SnSe2 [R-3m] by r²SCAN+rVV10 and r²SCAN => strongest infrared line 148 cm-1, strongest infrared line's intensity 710 km/mol, total infrared intensity 748 km/mol, highest polar longitudinal frequency 260 cm-1
bismuth disulfide [C2/m, monoclinic], +0.8% axial strain in the [001] direction by evGW0@r²SCAN => theoretical band gap 1.62 eV; vs experimental value: BiS2 (monoclinic high-pressure phase, C2/m): band gap = 1.1 eV (powder, UV-Vis-NIR spectroscopy)
RbLi3S2 [C2/m], +1.5% biaxial strain in the (100) plane by PET-MAD-S 1.6 (machine-learned potential) => energy relative to the unstrained cell 1.329 meV/atom, mean in-plane stress, positive in tension 0.675 GPa
copper hafnium sulfide Cu₂HfS₃ [P2₁/m, monoclinic] by r²SCAN+SOC (remark: The undoped crystal's own electrons and holes change the coefficient by 10 μV/K or more up to 10¹⁸ per cm³ at 600 K and up to 10¹⁹ at 900 K, and the second set's often at heavier doping and lower temperature too. Those values hang on the gap, and on giving electrons and holes the same relaxation time. r2SCAN usually makes a gap too narrow) => undoped carriers of each sign (600 K) 1.7e+17 per cm³, undoped carriers of each sign (900 K) 3.3e+18 per cm³